First-principles data

monoclinic ZrLu2S4 (P2/m)
functional: r²SCAN
E_form: -2.10 eV per atom

hcp Hf
functional: r²SCAN
cell volume per atom: 22.5 Å3/atom
measured: volume 22.38 Å³/atom (diffraction)

monoclinic NaCs2P7 (Cm)
functional: HSEsol
theoretical E_gap: 2.34 eV

monoclinic Mo4Nb3 (C2/m)
functional: GGA-PBE
theoretical E_gap: 0.00 eV

hexagonal InTi2B (P63/mmc)
functional: r²SCAN
E_form: -0.46 eV per atom

trigonal GaYI (P-3m1)
functional: PBEsol with the coupling to phonons
electronic specific heat coefficient γ: 2.46 mJ/(mol K²)

tetragonal ThSO8Se (I-4m2)
functional: r²SCAN
shear modulus of elasticity: 26 GPa
elastic modulus (E): 71 GPa

tetragonal Cr2CaLi2F8 (P422)
functional: r2SCAN+U
magnetic moment per atom: 0.00 μ_B/atom

trigonal Rh11Lu4Ba2 (P-3m1)
functional: GGA-PBE
crystal density: 10.28 g/cc
decomposition energy ΔE_d (compound minus competing phases): 20 meV per atom
crystal binding energy relative to isolated atoms: 5.44 eV per atom
density of states at the Fermi level: 0.60 per eV per atom

monoclinic BiCaF7 (P21)
functional: r²SCAN
crystal density: 4.41 g/cc
decomposition energy ΔE_d (compound minus competing phases): -31 meV per atom
crystal binding energy relative to isolated atoms: 3.91 eV per atom

tetragonal TiTaC2 (P-4m2)
functional: GGA-PBEsol
N(E) within ~0.2 eV of E_F: 0.354 states/eV per atom
Fermi-surface average of v_F: 5.508 10⁵ m/s
direction-averaged Drude plasma frequency: 4.707 eV
ω_p (basal plane): 4.713 eV
c-axis unscreened plasma energy: 4.694 eV
(ρλ)_avg over directions: 12.74 10⁻¹⁶ Ω m²

cubic SbIn (Pm-3m), at the lattice parameters of RhIn
functional: DFT-LDA
remark: doubtful
N(E) within ~0.2 eV of E_F: 0.370 states/eV per atom